Experimental results

Experiment gives BaAlBO3F2 (P-62c, Z = 2, single crystal, 296 K, single-crystal X-ray diffraction) a unit-cell volume of 194.6 Å³.
Experiment gives BaTiO3 (Amm2, Z = 2, diffraction) a unit-cell volume of 128.7 Å³.
Experiment gives AuMg3 (DO_18, P63/mmc, Z = 2) a unit-cell volume of 156.7 Å³.
Experiments find that BaBe2ZnB2(O3F)2 (P-3, 14 atoms per cell, 293 K, X-ray diffraction) has a unit-cell volume of 141.2 Å³.
Experiments find that TbS (NaCl type, Fm-3m, Z = 4) has a unit-cell volume of 167.9 Å³.
Experiment gives CaH4NClO5 (Pbca, 96 atoms per cell, diffraction) a unit-cell volume of 1196 Å³.
Experiment gives Mg4Ir7As6 (Im-3m, Z = 2, X-ray diffraction) a unit-cell volume of 527.9 Å³.
Experiment gives NdCoB5O10 (P21/c, 68 atoms per cell, diffraction) a unit-cell volume of 623.4 Å³.
Experiment gives NaZn13 (cubic, Fm-3c, Z = 8) a unit-cell volume of 1859 Å³.
Experiments find that Zr3N4 (I-43d, 28 atoms per cell, diffraction) has a unit-cell volume of 306.2 Å³.
Experiment gives TlClO4 (cubic KClO4 type, F-43m, 24 atoms per cell, form stable above 266 C) a unit-cell volume of 456.5 Å³.
Experiments find that LiCoO2 (HT-LCO, layered, R-3m, hexagonal axes, Z = 3) has a unit-cell volume of 96.69 Å³.
Experiment gives Rh2As (α, anti-CaF2 type (C1), Fm-3m, Z = 4) a unit-cell volume of 182.7 Å³.
Experiments find that GdPtSn (Fe2P type, P-62m, Z = 3) has a unit-cell volume of 194.5 Å³.
Experiment gives Rb2SrP2O7 (C2/c, 48 atoms per cell, diffraction) a unit-cell volume of 777.3 Å³.
Experiment gives LaGaGe (LaPtSi-type tetragonal, I41md, 12 atoms per cell, 300 K, powder XRD) a unit-cell volume of 276.4 Å³.
Experiments find that NbS (P63/mmc, 4 atoms per cell, diffraction) has a unit-cell volume of 61.67 Å³.
Experiment gives TlAgI2 (I4/mcm, 16 atoms per cell, diffraction) a unit-cell volume of 532.8 Å³.
Experiment gives CdS (wurtzite, P63mc, Z = 2) a unit-cell volume of 98.82 Å³.
Experiments find that TiNiSn (F-43m, 12 atoms per cell, quoted from Jeitschko) has a unit-cell volume of 209.7 Å³.
Experiments find that MnTi4(PO4)6 (R-3, hexagonal axes, 105 atoms per cell, single crystal, X-ray diffraction) has a unit-cell volume of 1319 Å³.
Experiment gives MgSiN2 (R-3m, hexagonal axes, Z = 3, powder) a unit-cell volume of 101.6 Å³.
Experiment gives LaH3 (face-centred cubic, Fm-3m, Z = 4) a unit-cell volume of 176 Å³.
Experiment gives B2W (P63/mmc, Z = 4, X-ray diffraction) a unit-cell volume of 107 Å³.
Experiment gives EuCo2Si2 (I4/mmm, 10 atoms per cell, 300 K, synchrotron powder diffraction) a unit-cell volume of 151.3 Å³.
Experiment gives NiMgSb (C1_b, F-43m, 12 atoms per cell) a unit-cell volume of 220.9 Å³.
Experiments find that PbS (cubic, Fm-3m, 8 atoms per cell) has a unit-cell volume of 206.4 Å³.
Experiments find that C7H10N2O5 (P21, Z = 2, 110 K, diffraction) has a unit-cell volume of 407 Å³.
Experiments find that Pr2Ni7 (Gd2Co7 type, R-3m, hexagonal axes, Z = 6, powder) has a unit-cell volume of 798 Å³.
Experiment gives BeSe (F-43m, 8 atoms per cell) a unit-cell volume of 135.6 Å³.
Experiment gives Pu2O3 (cubic, Ia-3, 80 atoms per cell) a unit-cell volume of 1342 Å³.
Experiment gives NaCoH2C3O7 (P21/c, 56 atoms per cell, 293 K, diffraction) a unit-cell volume of 631.5 Å³.